DFT results

Calculations on ordered Ta₀.₇₅Nb₀.₂₅C in Cmmm, #65 with r2SCAN yield a calculated band gap of 0.0 eV.

Calculations on scheelite-type LuAsO₄ with r2SCAN yield a density of 7.76 g/cm³, an energy above competing phases of 8 meV/atom and a cohesive energy of 5.67 eV/atom.

Experimentally, NaI (Fm-3m) at ambient pressure has a volume of 33.90 Å³/atom (diffraction). With PBE, we obtain for NaI in Fm-3m (at 1 GPa) a volume of 33 Å³ per atom.

Measurements on CdSe (P63mc) find a volume of 28.05 Å³/atom (diffraction). Calculations on CdSe in Fm-3m with revTPSS yield a volume of 23 Å³ per atom.

Calculations on VCo₂LiS₄ in Fmm2, #42 with r2SCAN yield a calculated band gap of 0.5 eV.

In the lab, unstrained Au (Fm-3m) shows a band gap of 0 eV (a metal, no gap). Calculations on fcc Au (-1.5% isotropic strain within the (110) plane) with PBEsol yield a calculated band gap of 0.0 eV.

Calculations on InCd₂AgSe₄ in Pmn2₁, #31 (temperature: 300, carriers: electrons, doping: 19) with AMSET in r2SCAN yield a mobility of electrons at 300 K by AMSET of 646 cm²/(V s), a Seebeck coefficient with 10¹⁹ electrons per cm³ at 300 K by AMSET of -73 μV/K and a peak power factor with electrons at 300 K by AMSET of 5.6 μW/(cm K²).

With r2SCAN, we obtain for LuPtTe in P4/nmm a density of 11.67 g/cm³, an energy above competing phases of 202 meV/atom, a cohesive energy of 5.25 eV/atom and a states at Fermi level of 0.30 per eV per atom.

Calculations on ZrScSi₂ in Pmn2₁, #31 with r2SCAN yield a density of 4.48 g/cm³, an energy above competing phases of 19 meV/atom, a cohesive energy of 5.67 eV/atom and a states at Fermi level of 0.46 per eV per atom.

Calculations on ordered Ga₀.₇₅Al₀.₂₅P in P-43m, #215 with PBEsol yield a lowest optical phonon at the zone centre (negative if imaginary) of 96.31 cm⁻¹, a mean lattice thermal conductivity at 300 K of 55.54 W/(m K) and a mean lattice thermal conductivity at 300 K with a single isotope of each element of 57.58 W/(m K).

With r2SCAN, we obtain for HfAsO₄Cl in P-1, #2 an energy of formation of -2.2 eV per atom.

With PBEsol, we obtain for Nb2MoB6 in R-3m a bulk modulus of 305 GPa.